alpha-SrSiO3 (C2/c): calculated and measured properties

Static dielectric constant. Calculations give 7.5 with HSE06, 7 with r²SCANh, 7.181 with r2SCAN and 7.842 with PBEsol. Measurements give 7 (approximate value).

Heat capacity at 300 K. Calculations give 88.5 J/(K mol SrSiO3) with r2SCAN. Experiment gives 88.5 J/(mol K) (heat capacity, 298.15 K, evaluated compilation), 88.3 J/(mol K) (heat capacity, 296.39 K) and 21.16 cal/(mol K) (heat capacity, 298 K).

Volume. Calculations give 14.93 Å³/atom with optB86b-vdW, 15.06 Å³/atom with LAK, 15.09 Å³/atom with revTPSS, 15.17 Å³/atom with rVV10, 14.97 Å³/atom with HSE06, 15.34 Å³/atom with PBE, 14.78 Å³/atom with PBEsol, 14.95 Å³/atom with PBE0, 14.94 Å³/atom with PBE+D3, 15.72 Å³/atom with vdW-DF2, 15.95 Å³/atom with RPBE, 14.2 Å³/atom with LDA, 14.72 Å³/atom with r²SCAN+rVV10 and 14.9 Å³/atom with r2SCAN. Experiment gives 14.92 Å³/atom (293 K, diffraction) and 14.87 Å³/atom (293 K, diffraction).